Compound & Space group & System & Functional & Remark & Result & experimental value \\
\hline
LaxY1−xIr3B2 (x = 0.733) & P6/mmm & randomly mixed alloy & r2SCAN & - & mean separation between nearest-neighbor lanthanum atoms 3.11 Å; mean nearest-neighbour La–Y distance 3.13 Å; mean nearest-neighbour La–Ir distance 3.18 Å; mean nearest-neighbour La–B distance 3.19 Å; mean separation between nearest-neighbor yttrium atoms 3.11 Å; mean nearest-neighbour Y–Ir distance 3.15 Å & - \\
amorphous AsTeSe (atomic ratio As:Te:Se = 5:50:45) & - & - & r2SCAN+rVV10 & a learned potential made the glass; this method failed its lab check; its conductivities tend to be low & thermal conductivity (Allen-Feldman, 100 K) 0.134 W/m·K; thermal conductivity (Allen-Feldman, 150 K) 0.138 W/m·K; thermal conductivity (Allen-Feldman, 200 K) 0.140 W/m·K; thermal conductivity (Allen-Feldman, 250 K) 0.141 W/m·K; thermal conductivity (Allen-Feldman, 400 K) 0.142 W/m·K; thermal conductivity (Allen-Feldman, 500 K) 0.142 W/m·K & - \\
Ra2GdCu2CoO7 & Pmmm & - & HSE06 & - & calculated energy band gap 1.67 eV & - \\
indium phosphide/InxGa1−xP (x = 0.875) heterojunction (substrate: InP(001)) & - & - & HSE06 + SOC & - & CBM of In0.875Ga0.125P relative to InP 0.008 eV; VBM of InP relative to In0.875Ga0.125P -0.047 eV; calculated band gap Eg of InP 1.384 eV; calculated band gap Eg of In0.875Ga0.125P 1.345 eV & - \\
gallium antimonide (110)/indium phosphide (110) stack & - & - & r2SCAN+rVV10 with dielectric-dependent hybrid r2SCAN band edges & - & VBM of GaSb relative to InP 1.11 eV & - \\
orthorhombic CsNdHgSe3 & Cmcm & - & HSE06 & 4f levels left out & calculated energy band gap 2.27 eV & - \\
orthorhombic Y5PtIn2 & Pbam & - & r2SCAN & - & real part of the relative permittivity at 633 nm -4.5; Im(ε) at 633 nm 17 & - \\
rhombohedral Na2TlCeI6 & R3 & - & r2SCAN+U & - & separation of the two highest valence bands in the VBM spin channel 0.19 eV; energy distance to the opposite-spin VBM 0.18 eV & - \\
orthorhombic SmFe2Al & Pmma & - & r2SCAN & 4f moments left out; the magnetic order is undecided & largest atom-resolved magnetic moment 2.51 Bohr magnetons; net magnetization 0.68 T; unsigned degree of spin polarisation at EF 3 %; min(E_non-FM) − EFM 3 meV per magnetic atom & - \\
tetragonal ZrNiPtZn & I-4m2 & - & r2SCAN & - & ratio of absorption cross-section to particle volume for a small sphere suspended in water at wavelengths of 400 to 700 nm 13 μm²/μm³; ratio of absorption cross-section to particle volume for a small sphere suspended in water at wavelengths of 700 to 1350 nm 4.5 μm²/μm³ & - \\
Ba2CuZn6Ga & R-3m & - & r2SCAN & - & intraband plasma frequency 3.19 eV; Fermi velocity vF (rms) 4.40 ×10⁵ m/s; product of resistivity and mean free path 22.2 ×10⁻¹⁶ Ω m²; lowest plasma frequency ωp 2.94 eV; largest intraband plasma frequency 3.30 eV; ρλ product along the best axis 21.9 ×10⁻¹⁶ Ω m² & - \\
Cu2CdSiSe1.5S2.5 & Pmn21 & randomly mixed alloy & r2SCAN & - & V/N 20.3 Å3/atom & - \\
P4/mmm MnIr(112) on Cmcm Pd3S(001) & - & - & r2SCAN+rVV10 & - & work of separation 3.60 J m-2; minimum distance across the interface d_min 2.60 Å & - \\
monoclinic Bi3AsSe3(001) slab & P21/m & Se termination above BiAs, from the bulk band edges & HSE06 & - & surface ionization energy 4.89 eV & - \\
rhombohedral CaYAsSe & R3m & - & r2SCAN+rVV10 & - & B/G 1.42; speed of longitudinal sound waves 5.18 km s⁻¹; sound velocity vT (shear mode) 3.12 km s⁻¹; average speed of sound 3.45 km s⁻¹; ΘD 350 K; κL,min 0.74 W/m·K & - \\
rhombohedral Hf3Pd2Al7 & R-3m & - & r2SCAN & - & ⟨V_Bader⟩(Hf) 16.9 Å^3; ⟨V_Bader⟩(Pd) 25.6 Å^3; ⟨V_Bader⟩(Al) 13.8 Å^3 & - \\
trigonal KZnCrCl6 & P-31c & - & r2SCAN+U+rVV10 & - & net magnetization 0.15 T & - \\
orthorhombic Sr6P3F & Cmc21 & - & r2SCAN+rVV10 & - & calculated energy band gap 0.00 eV & - \\
Ti3Mn4Co5Ge4 & R3m & - & r2SCAN & - & largest atom-resolved magnetic moment 3.20 Bohr magnetons; net magnetization 0.30 T; unsigned degree of spin polarisation at EF 100 %; min(E_non-FM) − EFM 24 meV per magnetic atom & - \\
orthorhombic In3GaSbAs3 & Amm2 & +3.6% biaxial strain in the (100) plane, other dimensions held & PBEsol & without LO-TO splitting & top zone-centre optical mode 203 cm-1 & - \\
tetragonal CdP2 & I4122 & - & r2SCAN shifted to the HSE06 gap & - & refractive index at 589 nm (E ⊥ c) 3.51; refractive index along the c axis at 589 nm 3.79 & CdP2 (P43212): refractive index 3.422 (single crystal, at 632.8 nm, in the basal plane, 293 K), refractive index 3.281 (single crystal, at 632.8 nm, along c, 293 K) \\
TaNbO5 & Cc & - & r2SCAN & - & main component Vzz of the EFG tensor at Ta 15.6 ×10²¹ V/m²; asymmetry parameter η of the Ta EFG tensor 0.85; unsigned quadrupole coupling constant (QCC) of Ta 1198 MHz; highest Ta NQR frequency 237 MHz; main component Vzz of the EFG tensor at Nb -16.4 ×10²¹ V/m²; asymmetry parameter η of the Nb EFG tensor 0.34 & - \\
BaAl2Te4 & Cccm & - & r2SCAN + SOC & - & Seebeck coefficient at zero doping and T = 900 K -485 μV/K & - \\
Eu3U2O10 & C2/m & - & r2SCAN & - & V/N 13.1 Å3/atom & - \\